r2SCAN gives gadolinium hafnate in #227 an atomic volume of 13 Å3/atom.

r2SCAN predicts that Nd2CuScS5 in Cmc21 has an atomic volume of 20 Å3/atom.

r²SCAN+rVV10 predicts that C20H14N2O2 in #2 has an atomic volume of 9 Å3/atom. When it is measured, the volume is 9.74 Å³/atom (293 K, diffraction).

r²SCAN+rVV10 predicts that Ti2SnO5 in #14 has an atomic volume of 14 Å3/atom.

r2SCAN predicts that Sc2HfZr in #160 has an atomic volume of 24 Å3/atom.

r2SCAN predicts that Li2AgPdF6 in P1 has an atomic volume of 12 Å3/atom.

HSE06 gives Ba2Sn3O8 in #12 an atomic volume of 16 Å3/atom.

r²SCAN+rVV10 predicts that NaLiV2Mo2O12 in #146 has an atomic volume of 11 Å3/atom.

optB86b-vdW predicts that NaInSe2 in #166 has an atomic volume of 24 Å3/atom. Experimentally, it has a volume of 23.79 Å³/atom (diffraction).

r2SCAN predicts that PdMg in #166 has an atomic volume of 16 Å3/atom. As measured, PdMg (Pm-3m) has a volume of 15.78 Å³/atom (diffraction).

r²SCAN+rVV10 gives Ca2BrCl3 in #166 an atomic volume of 29 Å3/atom.

PBEsol gives strontium plumbate in #148 an atomic volume of 16 Å3/atom. In the lab, SrPbO3 (Pnma) shows a volume of 14.54 Å³/atom (diffraction).